| compound | unit-cell volume [Å³], measured |
|---|---|
| ZnH4CSN (Pbca, Z = 8, 295 K, diffraction) | 684.8 |
| ZnH8C2O8 (P3221, 57 atoms per cell, 173 K, diffraction) | 577.4 |
| KVCu2Se4 (Ama2, 32 atoms per cell, 293 K, diffraction) | 779.8 |
| C9H10O2 (P21, 42 atoms per cell, 173 K, diffraction) | 387.7 |
| Ta2CS2 (P-3m1, 5 atoms per cell, experimental cell quoted from ICSD 23790) | 78.81 |
| NaMnH3C3O6 (P213, Z = 4, 153 K, diffraction) | 798.2 |
| MnC6O2N10H8 (Aea2, Z = 4, 113 K, diffraction) | 1048 |
| CoS2 (pyrite, Pa-3, Z = 4) | 169.6 |